DFT results

crystal & space group & case & theory & atomic volume [Å³ per atom] & observed \\
\hline
wurtzite AlN & P6$_3$mc, No. 186 & +1% biaxial strain parallel to (10$\bar{1}$0) & DFT (PBEsol) & 10.6 & unstrained AlN (P63mc): volume = 10.43 Å³/atom (diffraction) \\